First-principles data

When MnCo4 (I4/mmm) is calculated with r2SCAN meta-GGA, the theoretical band gap is 0.00 eV.

When Y4InGe3 (Pmm2) is calculated with r2SCAN meta-GGA, the colour CIELAB (L*) is 71, the colour CIELAB (a*) is 0.00, the colour CIELAB (b*) is -2 and the colour CIELAB (C*) is 2.

We ran r2SCAN+rVV10 with HSE06 band edges on Ta on Mo's site in MoTe2 (P-6m2) (site 2h at 1/3 2/3 0.32) and found that its unpaired electrons (charge 0) is 1 and its unpaired electrons (charge -1) is 0.00.

We ran r2SCAN+rVV10 on CrGeTe6 (C2/m) and found that its site moments (Cr) is 3.05 μB.

When cobalt phosphoselenide (Pca21) is calculated with r2SCAN meta-GGA, the electrons per atom (filled shells, Co 3d) is 7.9, the band centre from the valence band top (filled shells, Co 3d) is -1.50 eV, the electrons per atom (filled shells, P 3p) is 3.4, the band centre from the valence band top (filled shells, P 3p) is -3.48 eV, the electrons per atom (filled shells, Se 4p) is 4.3 and the band centre from the valence band top (filled shells, Se 4p) is -3.83 eV.

When the cerium thorium sulfide Ce2ThS5 (Pnma) is calculated with r2SCAN meta-GGA, the energy above hull is 0.0 meV/atom, the cohesive energy is 5.99 eV/atom, the density is 5.83 g/cm³ and the formation energy with spin-orbit coupling is -2.401 eV/atom.

When C6HBr2N3O6 (C2) at ambient pressure is measured, the volume is 14.61 Å³/atom (296 K, diffraction). When C6HBr2N3O6 (C2) (at 4.5 GPa) is calculated with r2SCAN+D3(BJ), the volume is 11.7 Å³ per atom.

When the La-Y-Al compound LaY3Al8 (R3m) is calculated with r2SCAN meta-GGA, the energy of formation is -0.56 eV per atom.

We ran r2SCAN meta-GGA on SrGa2GeSiO8 (P-1) and found that its energy of formation is -2.47 eV per atom.

When the zirconium tin selenide ZrSn2Se6 (R-3) is calculated with rVV10, the theoretical band gap is 0.00 eV.

We ran r2SCAN+rVV10 with HSE06 band edges on P63/m Ti3Se4(10-10) on R32 Ga7Te10(01-12) (remark: this method failed a lab check: a barrier's change between two metals on one substrate) and found that its electron barrier is 0.48 eV and its hole barrier is 1.01 eV.

When Ca2Cu4As3P (P-4m2) is calculated with r2SCAN meta-GGA, the unscreened plasma energy of free electrons is 4.49 eV, the least unscreened plasma energy over polarisations is 2.34 eV, the lowest plasmon is 15.45 eV, the sunlight absorbed by an opaque piece is 49 %, the daylight through a 10 nm film is 41 % and the width of hyperbolic range is 0.66 eV.

When the Sc-W compound ScW (P4/nmm) is calculated with r2SCAN meta-GGA (remark: the magnetic order is undecided), the net moment is 0.28 μB per atom.

We ran r2SCAN meta-GGA on Y3Mg3PdZn2 (P-62m) and found that its interband ε2 (0.5 eV) is 70, its interband ε2 (0.75 eV) is 39, its interband ε2 (1 eV) is 30, its interband ε2 (1.25 eV) is 19, its interband ε2 (1.5 eV) is 20 and its interband ε2 (2 eV) is 19.

We ran GGA-PBEsol on the Y-Sc-Ir compound YSc4Ir5 (P4/mmm) and found that its shear modulus (Hill average) is 83.13 GPa, its Young's modulus (Hill average) is 215.2 GPa, its elastic constant C11 is 302.1 GPa, its elastic constant C12 is 85.18 GPa, its elastic constant C13 is 128.0 GPa and its elastic constant C33 is 285.6 GPa.

We ran r2SCAN+rVV10 with HSE06 band edges on P42/mnm NiF2(100) on Pm-3m SrTiO3(110) and found that its valence offset (film less substrate) is -0.500 eV and its conduction offset (film less substrate) is 2.15 eV.